Calculations on MgNH (P3m1) with r2SCAN meta-GGA yield a formation energy of -0.54 eV/atom.
With HSE06 hybrid DFT, we obtain for KAu (Fm-3m) a calculated band gap of 2.54 eV.
Calculations on Rb2CuAlCl6 (C2) with GGA-PBE yield a density of 2.13 g/cm³, an energy above competing phases of 0 meV/atom and a cohesive energy of 3.30 eV/atom.
Calculations on Li2CuSb (P63/mmc) with PET-OMAD-S (machine-learned potential) yield a lowest optical phonon at the zone centre (negative if imaginary) of -104.9 cm⁻¹.
Calculations on a 2D form of Pt3Se4S2 (R3) (thickness 1 layer) with PBE+D3(BJ) yield a cleavage energy of 0.63 J/m2.
With r2SCAN meta-GGA, we obtain for Hg2GeS4 (I-42m) a share of the lattice thermal conductivity that is tunnelling between modes at 300 K by the Boltzmann equation in r2SCAN of 18 %, a ratio of the best direction's lattice thermal conductivity to the worst's at 300 K by the Boltzmann equation in r2SCAN of 1.13, a lattice thermal conductivity in its worst direction at 300 K by the Boltzmann equation in r2SCAN of 0.55 W/(m K), a mean width of the phonons, as a share of their frequency, at 300 K by the Boltzmann equation in r2SCAN of 5.8 %, a lattice thermal conductivity in its best direction at 300 K by the Boltzmann equation in r2SCAN of 0.63 W/(m K) and a free path beyond which half of the heat is carried at 300 K by the Boltzmann equation in r2SCAN of 18.0 nm.
Calculations on Cu3TeS3Br (R3m) with r2SCAN+rVV10 yield a density of 5.07 g/cm³, an energy above competing phases of 44 meV/atom and a cohesive energy of 3.43 eV/atom.
With rev-vdW-DF2, we obtain for PtSnBr6 (R3) a volume of 30.7 Å³/atom.
With GGA-PBEsol, we obtain for zinc-blende BeS (F-43m) a lattice constant a of 4.841 Å, a density of 2.405 g/cm³, a mean distance to the nearest neighbour of 2.096 Å and a mean distance from S to its 4 nearest neighbours of 2.096 Å. When BeS (F-43m) is measured, a = 4.85 Å (zincblende, 298 K) and the density is 2.36 g/cm³ (ZnS type).
With GGA-PBE, we obtain for Tl2ZrS3 (P21/m) a formation energy of -1.01 eV/atom.
Calculations on ZrOsH6 (R-3m) (element: H) with a learned potential, harmonic, on a structure that the potential relaxed and DFT didn't yield a lowest optical phonon at Γ (negative if imaginary) by a learned potential of 44 cm⁻¹, a highest phonon at Γ without the LO shift by a learned potential of 2128 cm⁻¹, a lowest phonon among the waves that double the cell (negative if imaginary) by a learned potential of 57 cm⁻¹, a most imaginary phonon (negative, or 0 if there is none) by a learned potential of 0 cm⁻¹, a top of the phonon spectrum by a learned potential of 2130 cm⁻¹ and a mean phonon frequency by a learned potential of 880 cm⁻¹.
Calculations on Hf2TaC3 (P-3m1) with PET-OMAD-S (machine-learned potential) yield a lowest optical phonon at the zone centre (negative if imaginary) of 112.4 cm⁻¹.
Calculations on Hg2CoPd3Se6 (P-3m1) with r2SCAN meta-GGA yield a volume of 20.5 Å³/atom.
With r2SCAN meta-GGA, we obtain for B2 LuAu (Pm-3m) (+3% biaxial strain parallel to (001), zero out-of-plane strain) (remark: doubtful) an energy relative to the unstrained cell of 26.95 meV/atom.
With GGA-PBEsol, we obtain for rock-salt SrSe (Fm-3m) an elastic constant C44 of 21.48 GPa, a Poisson's ratio (Hill average) of 0.239, a longitudinal speed of sound in a polycrystal of 4.287 km/s, a transverse speed of sound in a polycrystal of 2.512 km/s and an elastic Debye temperature of 267.9 K.
With r2SCAN meta-GGA, we obtain for Ca2TiS4 (Cmmm) a volume of 24.1 Å³/atom.
With GGA-PBEsol, we obtain for α-Sn (-2% [111] uniaxial strain) a lattice constant a of 6.521 Å, a density of 5.691 g/cm³, a mean distance to the nearest neighbour of 2.812 Å, a shortest distance from Sn to its first shell of neighbours of 2.812 Å, a longest distance from Sn to its first shell of neighbours of 2.828 Å and a mean transverse strain of 0.528 %. In experiments on unstrained Sn (gray tin, diamond type, Fd-3m), the density is 5.8 g/cm³. In experiments on unstrained Sn (α, Fd-3m), a = 6.489 Å.
Calculations on NaZnP (P-6m2) with r2SCAN meta-GGA (remark: without LO-TO splitting) yield a highest zone-center phonon frequency of 349 cm-1.
With r2SCAN+rVV10, we obtain for Cr2AsP3 (Pm) a largest atomic moment of 2.25 μB, a magnetisation of 0.00 T and a lead of parallel spins over the best other order of -142 meV per magnetic atom.
With PET-OMAD-S (machine-learned potential), we obtain for B19 MoIr (Pmma) a volume of 14.5 Å³/atom. Experimentally, it has a volume of 14.64 Å³/atom (diffraction).
With r2SCAN meta-GGA, we obtain for SrGa2Si2 (I4/mmm) a density of 4.61 g/cm³, a cohesive energy of 3.62 eV/atom and a states at Fermi level of 0.305 per eV per atom.
Calculations on RbSnBr3 (Pmc2_1) with r2SCAN+rVV10, averaged at 300 K yield a mean hole mass of 0.27 mₑ.
Calculations on SrGaBO4 (Cc) with r2SCAN meta-GGA yield an electronic permittivity by r2SCAN of 3.10.
With GGA-PBE, we obtain for InB3N4 (P-43m) a mean electron effective mass of 0.88 m_e.
With GGA-PBEsol, we obtain for ordered AlP0.5As0.5 (P3m1) (ε_biax = +3.6% in the (0001) plane) a bulk modulus of 62 GPa.
Calculations on TiSi (Fm-3m) with r2SCAN meta-GGA (remark: doubtful) yield an electron-phonon coupling constant λ of 0.212 and an electrons' mean free path at 300 K of 10.47 nm.
With GGA-PBEsol, we obtain for Ga3BAs4 (P-43m) a density of 5.292 g/cm³, a mean distance to the nearest neighbour of 2.261 Å, a lattice constant a of 5.463 Å, a mean distance from Ga to its 4 nearest neighbours of 2.446 Å and a mean distance from B to its 4 nearest neighbours of 2.150 Å.
With GW (G0W0@PBE), we obtain for AlN a calculated smallest direct gap of 5.651 eV. Experimentally, it has a band gap of 6.2 eV (adamantine, 300 K).
With HSE06 hybrid DFT, we obtain for Y2Te3 (C2/m) a calculated least direct gap of 0.27 eV.
With GGA-PBE, we obtain for NpPdSn (P-62m) a volume of 22.6 Å³/atom.
With HSE06 hybrid DFT, we obtain for monoclinic GaAlO3 (C2/m) a calculated band gap of 5.14 eV. In the lab, GaAlO3 (alloy, R-3c) shows a band gap of 6.45 eV (film, XPS energy-loss onset).
With DFT-LDA, we obtain for epsilon-TiH2 (I4/mmm) (pressure: 9 GPa) (remark: doubtful) a mean Fermi velocity of 2.938 10⁵ m/s.